DFT results

According to hybrid DFT (HSE06), C₂₆H₂₈Cl₂CuN₄Se₄ (space group P1̄, No. 2) has a calculated least direct gap of 2.83 eV. At the r2SCAN+rVV10 level, Mg₁₀Si₃O₁₄(OH)₄ (space group Pnn2, No. 34) shows a calculated least direct gap of 6.10 eV. At the hybrid DFT (HSE06) level, RbLiZn₃O₄ (space group Cm, No. 8) shows a calculated least direct gap of 3.43 eV and a calculated band gap with spin-orbit coupling of 3.42 eV. According to hybrid DFT (HSE06), Mg₂CrN₃ (space group Cmc2₁, No. 36) has a calculated least direct gap of 1.75 eV. According to hybrid DFT (HSE06), Ca₂Sn₃O₈ (space group C2/m, No. 12) has a calculated least direct gap of 4.60 eV and a calculated band gap with spin-orbit coupling of 4.33 eV. At the hybrid DFT (HSE06) level, ordered K₁.₅Na₀.₅MgSiO₄ (space group Pca2₁, No. 29) shows a calculated least direct gap of 5.96 eV. Experiment gives LiCl (Fm-3m) a band gap of 9.4 eV (rock salt, mostly low-temperature values). At the DFT (r2SCAN) level, rock-salt LiCl (space group Fm-3m) shows a calculated least direct gap of 7.29 eV. At the r2SCAN+U level, ZnCo₃F₈ (space group C222, No. 21) shows a calculated least direct gap of 3.93 eV. Measurements on BiSBr (Pnma) find a smallest direct gap of 2.03 eV (film, photothermal deflection spectroscopy). According to DD-r2SCANH with spin-orbit coupling, demicheleite-(Br) (BiSBr) (r2SCAN+rVV10 optimized structure) has a calculated least direct gap of 2.36 eV. At the hybrid DFT (HSE06) level, Rb₃ScNp₂Te₆ (space group C2/m, No. 12) shows a calculated least direct gap of 1.83 eV. At the hybrid DFT (HSE06) level, K₃La₂AcSe₆ (space group C2/m, No. 12) shows a calculated least direct gap of 3.29 eV, a calculated band gap with spin-orbit coupling of 2.93 eV and a calculated least direct gap with spin-orbit coupling of 3.23 eV. At the hybrid DFT (HSE06) level, AgS₃Br (space group P1̄, No. 2) shows a calculated least direct gap of 2.92 eV and a calculated band gap with spin-orbit coupling of 2.44 eV.